Compound & Symmetry & System & Theory & Remark & Result & lab value \\
\hline
MnSO4 (manganese sulfate) & #7 & - & DFT (PBE) & - & crystallographic density D_x 2.33 g/cm3; ΔE vs. competing phases 6 meV/atom; atomisation energy per atom 4.64 eV/atom & MnSO4 (α, Cmcm): density 3.47 g/cm³ (X-ray density, from lattice constants) \\
GdTl4SbTe2 & #140 & - & DFT (r2SCAN) & - & net spin moment 0.00 μ_B/atom & - \\
CoCu2Be2 & #139 & - & DFT (r2SCAN) & - & E_f -0.17 eV/atom & - \\
ordered AlTe0.5Se0.5 & #160 & two-dimensional crystal, 1-layer & PBE+D3(BJ) & - & cleavage energy E_cl 0.28 J/m2 & - \\
NaNbSi2O7·3H2O & #1 & - & DFT (r2SCAN) & - & E_f -2.03 eV/atom & - \\
Ti4Al2CN & P-3m1 & - & DFT (PBEsol) & - & volume per atom 13.2 Å3/atom & - \\
IrGe & P63mc & - & DFT (r2SCAN) & - & volume per atom 15.8 Å3/atom & IrGe (Pnma): volume 15.37 Å³/atom (diffraction) \\
NiFe2O4 (nickel ferrite) & #74 & - & r²SCAN+U & - & maximum local magnetic moment 3.96 μ_B & NiFe2O4 (Fd-3m): ordered moment 4.73 μB (for Fe, octahedral site, neutron diffraction) \\
fluorite-type mercuric fluoride & - & ε_[111] = -2.4%, uniaxial & DFT (PBEsol) & - & volume per atom 14.2 Å3/atom & unstrained HgF2 (Fm-3m): volume 14.17 Å³/atom (diffraction) \\
SrAlSi3 & I4mm & - & DFT (PBEsol) & - & net spin moment 0.00 μ_B/atom & - \\
RbAgTe & #129 & - & DFT (PBE) & - & crystallographic density D_x 5.25 g/cm3; ΔE vs. competing phases 56 meV/atom; atomisation energy per atom 2.51 eV/atom & - \\
Sm2Ge2O7 (samarium pyrogermanate) & #14 & temperature: 300 & Boltzmann equation in r²SCAN & - & mean phonon Γ/ω (r2SCAN, 300 K) 2.1 %; fractional contribution of intermode tunnelling to κ_ph at room temperature from the phonon Boltzmann equation in r2SCAN 18 % & - \\
Sc2Ti2O7 & #12 & - & DFT (r2SCAN) & - & volume per atom 12.3 Å3/atom & - \\
ZrPd2 & #139 & - & DFT (PBEsol) & - & D(E) averaged from about 0.2 eV below to about 0.2 eV above E_F 0.620 states/eV per atom; average band velocity magnitude at E_F 4.072 10⁵ m/s & - \\
LaPtP & #194 & - & DFT (r2SCAN) & - & calculated band gap 0.00 eV & - \\
In3AlTe6 & Cm & - & DFT (r2SCAN) & - & shear modulus of elasticity 8 GPa; Young's modulus 20 GPa & - \\
B2 NiAl & Pm-3m & - & DFT (PBEsol) & - & lattice parameter along the a axis 2.862 Å; crystallographic density D_x 6.066 g/cm3; average nearest-neighbor distance 2.479 Å & a = 2.91 Å (β, ordered bcc), density 5850 kg/m³ \\
K4CuCl3 & #221 & - & hybrid DFT (HSE06) & - & calculated minimum direct energy gap 3.65 eV & - \\
CsAlO2 (cesium aluminate) & #227 & nonmagnetic calculation & DFT (PBE) & - & volume per atom 17.3 Å3/atom & CsAlO2 (Fd-3m): volume 16.60 Å³/atom (diffraction) \\
crystal of WS2 with arsenic doping of 10^17.1 per cm³, thermally annealed at 425 °C following 600 °C growth at anion share 0.3 under hydrogen at 10^−3.5 bar & - & - & VASP (PBEsol) & hydrogen from H2 or its compound with the anion, whichever gives it the lower chemical potential & common logarithm of the number of holes per cubic centimeter 16.87; dopant supersaturation -0.204 eV & - \\
ReMnB4 & P-6m2 & - & DFT (r2SCAN) & - & volume per atom 8.5 Å3/atom & - \\
Sc2Zr2MoTc7 & #47 & - & DFT (r2SCAN) & - & net spin moment 0.00 μ_B/atom & - \\
Pb2ZnTeO6 & R-3 & - & DFT (r2SCAN) & - & E_f -1.30 eV/atom & - \\
InS & R3m & sheet, 2 layers & PBE+D3(BJ) & - & cleavage energy E_cl 0.31 J/m2 & - \\